DFT results

PET-OMAD-S (machine-learned potential) predicts that lutetium titanium hydride (LuTiH4) (P4/mmm) has an isotropically averaged linear thermal expansion coefficient (TEC) at room temperature of 6.995 ×10⁻⁶ K⁻¹, a Grüneisen constant γ at room temperature of 1.111, a constant-pressure heat capacity at room temperature of 59.868 J/(mol K) and a standard entropy at 298.15 K of 68.46 J/(mol K).
r2SCAN, harmonic predicts that dilithium oxide (Li2O) (Fm-3m) has an ω_upper/ω_lower of the lowest phonon gap (r2SCAN, 1 if none) of 1, a maximum phonon frequency (r2SCAN) of 745 cm-1, a lowest Γ-point optical phonon frequency (r2SCAN, negative if imaginary) of 459 cm-1 and a constant-volume heat capacity at 298 K (r2SCAN, harmonic approximation) of 51.3 J/(mol K). In experiments on it, the heat capacity is 54.09 J/(mol K) (298.15 K, evaluated compilation).
a learned potential, harmonic, on a structure that the potential relaxed and DFT didn't predicts that sodium niobium vanadium oxide (NaNbV2O8) (C2/m) has an upper edge divided by lower edge of the lowest-frequency gap in the phonon spectrum computed with a machine-learning force field (1 without a gap) of 1.22, an EZP (ML potential) of 70.4 meV/atom and a vibrational contribution to the entropy at T = 298 K (ML potential) of 254 J/(mol K).
DFT-PBEsol gives Ga4SbN3 (P-43m) an isotropically averaged linear thermal expansion coefficient (TEC) at room temperature of 6.831 ×10⁻⁶ K⁻¹, a Grüneisen constant γ at room temperature of 1.019, a constant-pressure heat capacity at room temperature of 172.56 J/(mol K) and a standard entropy at 298.15 K of 207.36 J/(mol K).
PET-OMAD-S (machine-learned potential) predicts that AuAgLi2 (Fm-3m) has a lowest zone-center optical phonon frequency (negative if imaginary) of 88.73 cm-1, an isotropically averaged linear thermal expansion coefficient (TEC) at room temperature of 29.22 ×10⁻⁶ K⁻¹, a Grüneisen constant γ at room temperature of 2.061, a constant-pressure heat capacity at room temperature of 93.00 J/(mol K) and a standard entropy at 298.15 K of 135.08 J/(mol K).
DFT-PBEsol predicts that intermetallic CuNiAl2 (Fm-3m) has a lowest zone-center optical phonon frequency (negative if imaginary) of 142.6 cm-1, an isotropically averaged linear thermal expansion coefficient (TEC) at room temperature of 13.78 ×10⁻⁶ K⁻¹, a Grüneisen constant γ at room temperature of 2.068, a constant-pressure heat capacity at room temperature of 92.96 J/(mol K) and a standard entropy at 298.15 K of 111.64 J/(mol K).
r2SCAN, harmonic, at constant volume gives B31 nickel monosilicide (NiSi) a constant-volume heat capacity at 298 K (r2SCAN, harmonic approximation) of 43.2 J/(mol K). Experiment gives it a heat capacity of 45.63 J/(mol K) (293 K).
r2SCAN+U, quasi-harmonic to first order, at constant pressure, with the electrons' part, if any predicts that manganese aluminum oxide (Mn3Al8O18) (R-3) has a Cp(300 K) from r2SCAN+U of 478 J/(mol K).
PBEsol, harmonic gives sodium indium sulfide (NaInS2) (R-3m) a PBEsol first phonon gap edge ratio (upper/lower, 1 if gapless) of 1, a PBEsol zero-point energy of 32.4 meV/atom, a PBEsol vibrational entropy S_vib at 298 K of 130.4 J/(mol K) and a constant-volume heat capacity at 298 K (PBEsol, harmonic approximation) of 93.2 J/(mol K).
PBEsol, harmonic predicts that magnesium manganese aluminum hydride (MgMnAlH6) (P4/nmm) has a PBEsol first phonon gap edge ratio (upper/lower, 1 if gapless) of 1.05, a PBEsol zero-point energy of 151.2 meV/atom, a PBEsol vibrational entropy S_vib at 298 K of 92.7 J/(mol K) and a constant-volume heat capacity at 298 K (PBEsol, harmonic approximation) of 109.8 J/(mol K).
PET-OMAD-S (machine-learned potential) predicts that osmium (Os) (P63/mmc) (P = 3 GPa) has a standard entropy at 298.15 K of 30.90 J/(mol K). Measurements on Os (hcp, P63/mmc) at ambient pressure find a standard entropy of 32.6 J/(mol K) (298 K).
a learned potential, harmonic, on a structure that the potential relaxed and DFT didn't predicts that intermetallic LaIn3 (Pm-3m) (element: La) has an upper edge divided by lower edge of the lowest-frequency gap in the phonon spectrum computed with a machine-learning force field (1 without a gap) of 1.06, an EZP (ML potential) of 17.8 meV/atom, a vibrational contribution to the entropy at T = 298 K (ML potential) of 184.4 J/(mol K), an average vibrational frequency of La from a machine-learning potential of 119 cm-1 and a one-dimensional root-mean-square displacement of lanthanum at 298 K (MLIP) of 0.080 Å.
PBEsol, harmonic predicts that KMg4As3 (P4/mmm) (element: K) has a PBEsol first phonon gap edge ratio (upper/lower, 1 if gapless) of 1, a PBEsol zero-point energy of 32.2 meV/atom, a PBEsol vibrational entropy S_vib at 298 K of 273.6 J/(mol K), a constant-volume heat capacity at 298 K (PBEsol, harmonic approximation) of 186.4 J/(mol K), an average K vibrational frequency (PBEsol) of 66 cm-1 and a PBEsol rms displacement of K along one axis at 298 K of 0.238 Å.
DFT-PBEsol predicts that Cd4SeTe3 (P-4m2) has a lowest zone-center optical phonon frequency (negative if imaginary) of 34.62 cm-1, an isotropically averaged linear thermal expansion coefficient (TEC) at room temperature of 5.158 ×10⁻⁶ K⁻¹, a Grüneisen constant γ at room temperature of 0.547, a constant-pressure heat capacity at room temperature of 194.80 J/(mol K) and a standard entropy at 298.15 K of 371.60 J/(mol K).
DFT-PBEsol gives Cd2SSe (P3m1) a lowest zone-center optical phonon frequency (negative if imaginary) of 37.12 cm-1, an isotropically averaged linear thermal expansion coefficient (TEC) at room temperature of 3.509 ×10⁻⁶ K⁻¹, a basal-plane linear expansion coefficient α⊥ at room temperature of 4.087 ×10⁻⁶ K⁻¹, an αc at room temperature of 2.351 ×10⁻⁶ K⁻¹, a Grüneisen constant γ at room temperature of 0.400 and a constant-pressure heat capacity at room temperature of 94.64 J/(mol K).
PET-OMAD-S (machine-learned potential) predicts that diamond cubic elemental silicon (Si) has an isotropically averaged linear thermal expansion coefficient (TEC) at room temperature of 2.056 ×10⁻⁶ K⁻¹, a Grüneisen constant γ at room temperature of 0.327, a constant-pressure heat capacity at room temperature of 20.10 J/(mol K) and a standard entropy at 298.15 K of 20.09 J/(mol K). As measured, Si (Fd-3m) has a linear thermal expansion coefficient of 2.6 10⁻⁶/K (300 K), a Grüneisen parameter of 0.46 (thermal Grüneisen parameter), a heat capacity of 20 J/(mol K) (at STP) and a standard entropy of 18.8 J/(mol K) (diamond, 298 K).
PET-OMAD-S (machine-learned potential) predicts that AlB2N3 (Cmc21) has an isotropically averaged linear thermal expansion coefficient (TEC) at room temperature of 2.270 ×10⁻⁶ K⁻¹, a Grüneisen constant γ at room temperature of 0.744, a constant-pressure heat capacity at room temperature of 68.82 J/(mol K) and a standard entropy at 298.15 K of 39.078 J/(mol K).
a learned potential, quasi-harmonic to first order, at constant pressure, on a structure that the potential relaxed and DFT didn't gives ilmenite-type CoMnO3 a Cp at room temperature (MLIP) of 93.0 J/(mol K).
DFT-PBEsol gives GaB2P3 (P3m1) a lowest zone-center optical phonon frequency (negative if imaginary) of 103.8 cm-1, an isotropically averaged linear thermal expansion coefficient (TEC) at room temperature of 3.452 ×10⁻⁶ K⁻¹, a basal-plane linear expansion coefficient α⊥ at room temperature of 3.529 ×10⁻⁶ K⁻¹, an αc at room temperature of 3.300 ×10⁻⁶ K⁻¹, a Grüneisen constant γ at room temperature of 0.625 and a constant-pressure heat capacity at room temperature of 107.16 J/(mol K).
PBEsol, harmonic, at constant volume predicts that zirconium carbide (Zr3C2) (Fddd) has a constant-volume heat capacity at 298 K (PBEsol, harmonic approximation) of 98.0 J/(mol K).
DFT (LDA) gives alpha-magnesium dihydride (MgH2) a lowest zone-center optical phonon frequency (negative if imaginary) of 183.9 cm-1, an αc at room temperature of 6.435 ×10⁻⁶ K⁻¹, a constant-pressure heat capacity at room temperature of 35.82 J/(mol K) and a standard entropy at 298.15 K of 32.31 J/(mol K). As measured, MgH2 (P42/mnm) has a heat capacity of 8.443 cal/(mol K) (298 K) and a standard entropy of 31.1 J/(mol K) (single crystal, 298 K).
DFT-PBEsol gives potassium magnesium phosphide (KMgP) (P4/nmm) an isotropically averaged linear thermal expansion coefficient (TEC) at room temperature of 19.61 ×10⁻⁶ K⁻¹, a Grüneisen constant γ at room temperature of 1.203, a constant-pressure heat capacity at room temperature of 70.59 J/(mol K) and a standard entropy at 298.15 K of 92.19 J/(mol K).
a learned potential, quasi-harmonic to first order, at constant pressure, on a structure that the potential relaxed and DFT didn't predicts that intermetallic Pt3In7 (Im-3m) has a Cp at room temperature (MLIP) of 247 J/(mol K).
a learned potential, harmonic, on a structure that the potential relaxed and DFT didn't predicts that barium indium phosphide (Ba3In2P4) (Pnnm) has an upper edge divided by lower edge of the lowest-frequency gap in the phonon spectrum computed with a machine-learning force field (1 without a gap) of 1.24, an EZP (ML potential) of 29.6 meV/atom and a vibrational contribution to the entropy at T = 298 K (ML potential) of 328.5 J/(mol K).